Calculated properties

r2SCAN+rVV10 predicts that Tl2LiK3I6 (space group C2/m, #12) has a Li-site Vzz of 0.00 ×10²¹ V/m², a Tl-site Vzz of 2.36 ×10²¹ V/m² and a quadrupole asymmetry parameter for thallium of 0.11.

r2SCAN+D4 predicts that chalcopyrite AgFeSe2 (space group I-42d) has a m_spin(Fe) of 3.43 Bohr magnetons.

DFT (r2SCAN) predicts that LuEuSe2 (space group R-3m, #166) has a calculated band gap Eg of 0.00 eV.

PBEsol+U gives Cu2PrB2 (space group Fmmm, #69) a calculated band gap Eg of 0.00 eV.

DFT (r2SCAN) gives kiddcreekite (WSnCu6S8) a hydrostatic pressure coefficient of the energy gap of 34.0 meV/GPa, a calculated band-gap deformation potential dE_g/d ln V of -2.17 eV and a bulk modulus of elasticity of 63.6 GPa.

DFT (r2SCAN) predicts that PtPdSr2 (space group P4/mmm, #123) has a resistivity–mean free path product along the worst axis of 39.9 ×10⁻¹⁶ Ω m².

DFT-PBEsol gives BaMg2Sb2 (space group Fddd) a Voigt–Reuss–Hill shear modulus of 17.07 GPa, an E_VRH of 44.48 GPa, a ν (Hill average) of 0.303, a polycrystalline longitudinal elastic wave velocity vl of 3.707 km s⁻¹ and a shear sound speed (polycrystalline) of 1.972 km s⁻¹.

DFT (r2SCAN) gives Sn3Pd12Sc (space group P4/mmm, #123) a lightness (L*) of 84, an a* coordinate in CIELAB color space of -2, a b* coordinate in CIELAB colour space of 3 and a C* (CIELAB color) of 3.

DFT (r2SCAN) predicts that L10 PdMn (at T = 300 K) has a median mean free path of heat carriers of 14 nm, a median group velocity of heat-carrying phonons of 2.2 km s⁻¹ and a median phonon lifetime (heat-carrying modes) of 7.0 ps.

DFT (r2SCAN) gives NiFe5 (space group P4/mmm, #123) a Fe 3d orbital occupancy per atom of 6.7, a mean energy of the filled iron 3d states measured from the Fermi level of -2.66 eV, a Ni 3d orbital occupancy per atom of 8.8 and a mean energy of the filled nickel 3d states measured from the Fermi level of -2.36 eV.

r2SCAN+rVV10 predicts that Ge2ON2 (space group Cmc21, #36) has a modulus of elasticity in shear of 64 GPa and an E of 152 GPa.

HSE12s gives ruthenium substituting for tantalum in L12 Co3Ta (substitution level 1/8) a mean density of states in a window of roughly ±0.4 eV centred on EF of 0.422 states/eV per atom.

r2SCAN+rVV10 gives the (103) Bi2AgAc surface (space group P4/nmm, #129) a work function Φ of 3.89 eV.

hybrid DFT (HSE06) gives Al5Ni4Co (space group P3m1, #156) a calculated band gap Eg of 0.00 eV.

DFT (r2SCAN) predicts that Mn3Zr2Si4 (space group P21/c, #14) has a ΔHf of -0.62 eV/atom.

DFT-PBEsol gives Ba2SiS4 (barium orthothiosilicate) (space group P21/m, #11) (remark: doubtful) a directionally averaged hole effective mass (harmonic mean) of 0.656 m_0.

DFT (r2SCAN) predicts that Pt2Mg2Ca (space group I4/mmm, #139) has a Ca-site Vzz of 2.68 ×10²¹ V/m², a quadrupole asymmetry parameter for calcium of 0.00, a magnitude of CQ(Ca) of 2.64 MHz, a maximum calcium nuclear quadrupole resonance (NQR) frequency of 0.566 MHz, a Mg-site Vzz of 0.16 ×10²¹ V/m² and a quadrupole asymmetry parameter for magnesium of 0.00.

DFT (r2SCAN) predicts that BaHfB2O6 (space group R-3, #148) has an electron Fröhlich parameter αe of 4.83, an electron polaron stabilization energy of 267 meV, a hole Fröhlich coupling constant of 7.94 and a mean energy of the longitudinal polar phonons of 53 meV.

hybrid DFT (HSE06) predicts that Te on Sb's site in Ba2InSbSe5 (space group Cmc21) (remark: By its imaginary polar vibration the perfect crystal would distort at 0 K, and these numbers are for the undistorted form) has a (-/+) thermodynamic transition level above the valence band edge of 0.88 eV and a (-/+) thermodynamic transition level below the conduction band edge of 0.59 eV.

PBEsol ΔSCF, scaled to measurement gives Al2Mg2Ba2Li2GeSiN8 (space group P-4, #81) an est. first 4f-to-5d transition energy of Ce(III) in absorption of 1.89 eV.

hybrid DFT (HSE06) predicts that IrNpRbO6 (space group Imma, #74) has a calculated minimum direct energy gap of 1.11 eV.

r2SCAN+rVV10 gives U2LiRbSe5 (space group I4/mcm, #140) a first-neighbor distance r(Li–Se) of 2.48 Å, a first-neighbor distance r(U–Se) of 2.83 Å and a first-neighbor distance r(Rb–Se) of 3.57 Å.

r2SCAN with spin–orbit coupling predicts that hole carriers in laffittite (HgAgAsS3) has a maximum S²σ/τ at room temperature of 11 ×10¹⁰ W/(m K² s), a maximum S²σ/τ at 600 K of 20 ×10¹⁰ W/(m K² s) and a maximum S²σ/τ at 900 K of 25 ×10¹⁰ W/(m K² s).

DFT (r2SCAN) predicts that SnCa2Sr (space group Cmcm, #63) has a quadrupole asymmetry parameter for tin of 0.92.